Simulation summary

1. Ba₂N₂Se [C2/c, monoclinic]: HSE06 computed minimum direct band gap 1.48 eV
2. MnScGaS₄ [Pnma, orthorhombic]: HSE06 computed minimum direct band gap 2.26 eV
3. Ga₄SnSe₇ [Pc, monoclinic], geometry: r2SCAN-rVV10: HSE06 with spin-orbit coupling computed minimum direct band gap 2.62 eV; vs experiment: band gap = 2.55 eV
4. olivine-type Cd₂GeO₄ [Pnma, orthorhombic], r2SCAN-optimized structure: HISS computed minimum direct band gap 3.76 eV
5. Cr₂TeO₆ [P4₂/mnm, tetragonal]: HSE06 computed minimum direct band gap 3.63 eV, ρ 5.85 g/cc, decomposition energy ΔEd (compound minus competing phases) -129 meV per atom
6. Mg₂ZnTe₃ [Cc, monoclinic]: r2SCANh computed minimum direct band gap 3.11 eV, computed energy gap including spin-orbit interaction 2.84 eV, ρ 4.31 g/cc, decomposition energy ΔEd (compound minus competing phases) 13 meV per atom
7. VNCl4 [P-1]: HSE06 computed minimum direct band gap 2.72 eV, computed energy gap including spin-orbit interaction 2.62 eV
8. C₁₀H₁₀O₄ [P-1, triclinic]: r2SCAN+rVV10 computed minimum direct band gap 1.67 eV
9. Ra2AmIrO6 [Fm-3m]: HSE06 computed minimum direct band gap 0.17 eV
10. ordered Mg₀.₅Hg₀.₅Se [Pmn2₁, orthorhombic]: HSE06 computed minimum direct band gap 1.35 eV, computed energy gap including spin-orbit interaction 1.29 eV
11. FeVO₄-IV: HSE06 computed minimum direct band gap 3.01 eV; vs experiment: FeVO4 (phase I, P-1): band gap = 2.1 eV
12. C12H16BrFN2Pd [P-1]: HSE06 computed minimum direct band gap 4.48 eV, computed energy gap including spin-orbit interaction 4.39 eV